Q: What does r²SCAN give for tetragonal Li-Co-Pd-Be compound LiCoPd2Be2 (P4/mmm)?
A: The theoretical density is 7.51 g/cm3, the E_coh is 4.06 eV atom⁻¹ and the density of states at the Fermi energy is 0.271 per eV per atom.

Task: estimate the r2SCAN+rVV10 result for K2Cu2PdBr6 (C2/m).
Answer: conduction-band density-of-states effective mass 4.7 m_e, effective density of states for electrons at T = 300 K 2.6e+20 per cm³, energy separation to the next conduction band 2.87 eV, hole effective mass m_h* 3.5 m_e, valence-band density-of-states effective mass 4.3 m_e and VB effective density of states at 300 K 2.2e+20 per cm³

Task: estimate the r2SCAN shifted to the HSE06 gap result for monoclinic Cu3Al2(SeO3)6 (P21/c).
Answer: photon energy at which the direct absorption coefficient reaches 1 μm⁻¹ 3.18 eV, theoretical absorption onset relative to the band gap 0.02 eV, photon energy at which the direct absorption coefficient reaches 10 μm⁻¹ 3.24 eV, direct optical absorption coefficient α at λ = 589 nm 0.00 per μm and limiting efficiency of a 0.5-micrometre-thick solar cell based on the direct absorption spectrum 2.5 %

Q: What does r²SCAN give for orthorhombic Cu-Ag-Zn compound Cu3Ag2Zn (Cmmm)?
A: The electronic density of states near the Fermi level (within about 0.4 eV) is 0.270 states/eV per atom.

Q: What does r2SCAN+rVV10 give for orthorhombic LaLuO3 (100) grown on rhombohedral NaYS2 (10-14), fit 2?
A: The separation work is 1.03 J/m², the shortest film–substrate distance is 2.16 Å and the interfacial dipole energy is -0.250 eV.

Task: estimate the r²SCAN result for orthorhombic Hf-Zr-Ni compound HfZrNi (Fddd).
Answer: number of electrons in occupied 5d states per Hf atom 3.1, band center ε_5d − E_F of occupied Hf states -1.79 eV, number of electrons in occupied 4d states per Zr atom 3.2, band center ε_4d − E_F of occupied Zr states -1.61 eV, number of electrons in occupied 3d states per Ni atom 8.8 and band center ε_3d − E_F of occupied Ni states -2.36 eV

Q: What does r2SCAN+U+rVV10 give for cubic Fr2LiMoI6 (francium lithium molybdenum iodide) (Fm-3m)?
A: The theoretical lowest direct bandgap is 1.86 eV and the theoretical SOC-corrected band gap is 1.64 eV.

Q: What does vdW-DF2 give for Heusler Pd2MnSn?
A: The local spin moment on Mn is 4.02 Bohr magnetons.
When it is measured, the ordered moment is 4.23 μB (for Mn, magnetic and neutron diffraction study).

Task: estimate the r2SCAN+U result for AgNiAlF6 (P-31c) (at 600 K).
Answer: median v_g (heat carriers, lowest-κ direction) 1.3 km/s and median phonon lifetime (heat-carrying modes, minimum-κ direction) 2.1 ps

Task: estimate the r²SCAN result for Pt3CuSn (C2/c).
Answer: absorptive part of the interband relative permittivity at 0.5 eV 79, absorptive part of the interband relative permittivity at 0.75 eV 37, absorptive part of the interband relative permittivity at 1 eV 26, absorptive part of the interband relative permittivity at 1.25 eV 22, absorptive part of the interband relative permittivity at 1.5 eV 21 and absorptive part of the interband relative permittivity at 2 eV 15

Task: estimate the r2SCAN with HSE06 band edges result for Si on Ga's site in CuPt-ordered GaAlAs2 (R3m) (in the growth that favours it most).
Answer: energy of defect formation with the Fermi level at the gap centre 0.35 eV

Task: estimate the r²SCAN result for cubic Y-Zr compound YZr7 (Fm-3m) (remark: metallic, and in good metals electrons carry most of the heat).
Answer: bulk/shear modulus ratio 2.59, longitudinal wave speed c_L 4.43 km/s, v_t 2.24 km/s, Debye velocity 2.51 km/s, θ_D 258 K and minimal lattice thermal conductivity (k_min) 0.59 W/mK

Task: estimate the GGA-PBE result for inverse spinel NiFe2O4 (Imma) (remark: the same as without the splitting, since it is a metal in PBE).
Answer: highest phonon frequency as q → 0 including the nonanalytic term 597 1/cm

Q: What does r2SCAN+rVV10 give for orthorhombic Na2MgTe2 (sodium magnesium telluride) (Ibam)?
A: The bulk modulus B is 22 GPa.

Q: What does HSE06+D3 give for triclinic C20H24N4O10 (P-1)?
A: The theoretical band gap is 3.01 eV.

Q: What does r2SCAN-L give for alpha-CsCl (Pm-3m)?
A: The average volume per atom is 34.9 Å³/atom.
When it is measured, the volume is 34.84 Å³/atom (diffraction).